First-principles data

rock salt potassium bromide (KBr) by DFT-PBEsol => mean linear thermal expansivity at room temperature 39.82 ppm/°C, Grüneisen parameter at room temperature 1.603, CP(T = 300 K) 51.86 J/(mol K), 298.15 K entropy 96.30 J/(mol K); vs measured: linear thermal expansion coefficient 43 10⁻⁶/K (293 to 333 K), Grüneisen parameter 1.5 (NaCl structure, from thermal data), heat capacity 52.3 J/(mol K) (300 K), standard entropy 97 J/(mol K) (298 K)
3C-silver (Ag) by DFT-PBEsol => mean linear thermal expansivity at room temperature 16.66 ppm/°C, Grüneisen parameter at room temperature 2.442, CP(T = 300 K) 25.31 J/(mol K), 298.15 K entropy 41.20 J/(mol K); vs measured: linear thermal expansion coefficient 19.7 10⁻⁶/K (fcc, 293 to 313 K), Grüneisen parameter 2.4 (fcc, 298 K, from expansion, compressibility and heat capacity), heat capacity 25.2 J/(mol K) (293 K, purest), standard entropy 10.2 cal/(mol K) (298 K, heat capacity integration)
indium monotelluride-II (InTe), pressure: 1.5 GPa by DFT-PBEsol => mean linear thermal expansivity at room temperature 16.79 ppm/°C, Grüneisen parameter at room temperature 1.939, CP(T = 300 K) 51.18 J/(mol K), 298.15 K entropy 97.20 J/(mol K); vs measured: InTe (I4/mcm) at ambient pressure: heat capacity 50.68 J/(mol K) (298.15 K, adiabatic calorimetry), standard entropy 102 J/(mol K) (298.15 K, adiabatic calorimetry)
TaV3 (Fm-3m, No. 225) by PET-OMAD-S (machine-learned potential) => mean linear thermal expansivity at room temperature 9.873 ppm/°C, Grüneisen parameter at room temperature 1.762, CP(T = 300 K) 96.00 J/(mol K), 298.15 K entropy 137.48 J/(mol K)
RuOsAl2 (P4/mmm) by DFT-PBEsol => mean linear thermal expansivity at room temperature 7.585 ppm/°C, Grüneisen parameter at room temperature 1.918, CP(T = 300 K) 91.76 J/(mol K), 298.15 K entropy 106.32 J/(mol K)
ZrTi3O8 (C222) by DFT-PBEsol => mean linear thermal expansivity at room temperature 5.293 ppm/°C, Grüneisen parameter at room temperature 1.118, CP(T = 300 K) 227.2 J/(mol K), 298.15 K entropy 218.9 J/(mol K)
Sr2NBr (R-3m) by PET-OMAD-S (machine-learned potential) => mean linear thermal expansivity at room temperature 17.89 ppm/°C, Grüneisen parameter at room temperature 1.573, CP(T = 300 K) 96.08 J/(mol K), 298.15 K entropy 144.16 J/(mol K)
zinc-blende ZnS (F-43m) by DFT (LDA) => mean linear thermal expansivity at room temperature 5.695 ppm/°C, Grüneisen parameter at room temperature 0.750, CP(T = 300 K) 44.76 J/(mol K), 298.15 K entropy 57.12 J/(mol K); vs measured: linear thermal expansion coefficient 6.8 10⁻⁶/K (sphalerite), Grüneisen parameter -0.14 (zincblende, low-temperature limit, from thermal expansion), heat capacity 11 cal/(mol K) (sphalerite, 298 K), standard entropy 57.7 J/(mol K) (sphalerite, 298.15 K)
hcp magnesium (Mg) (P63/mmc, No. 194) by DFT-PBEsol => mean linear thermal expansivity at room temperature 22.78 ppm/°C, Grüneisen parameter at room temperature 1.485, CP(T = 300 K) 24.49 J/(mol K), 298.15 K entropy 31.57 J/(mol K); vs measured: linear thermal expansion coefficient 25 10⁻⁶/K (293 K), Grüneisen parameter 1.51 (expansion), heat capacity 25.4 J/(mol K) (hcp, 298 K), standard entropy 32.68 J/(mol K) (hcp (A3), 298 K)
Hf3TaC4 (Pm-3m, No. 221) by DFT-PBEsol => mean linear thermal expansivity at room temperature 5.538 ppm/°C, Grüneisen parameter at room temperature 1.763, CP(T = 300 K) 151.52 J/(mol K), 298.15 K entropy 158.64 J/(mol K)
B1 hafnium nitride (HfN) by DFT-PBEsol => mean linear thermal expansivity at room temperature 6.104 ppm/°C, Grüneisen parameter at room temperature 1.847, CP(T = 300 K) 40.08 J/(mol K), 298.15 K entropy 44.22 J/(mol K); vs measured: linear thermal expansion coefficient 6.9 10⁻⁶/K (cubic B1, 273 to 1273 K), heat capacity 40.4 J/(mol K), standard entropy 45.2 J/(mol K) (cubic, 298 K)
copper (Cu) (Fm-3m, No. 225) by DFT-PBEsol => mean linear thermal expansivity at room temperature 13.75 ppm/°C, Grüneisen parameter at room temperature 2.041, CP(T = 300 K) 24.19 J/(mol K), 298.15 K entropy 30.98 J/(mol K); vs measured: linear thermal expansion coefficient 16 10⁻⁶/K (bonding wire), Grüneisen parameter 1.96 (fcc), heat capacity 24.5 J/(mol K) (fcc, 293 K), standard entropy 33.3 J/(mol K) (from free-energy function at 298.15 K)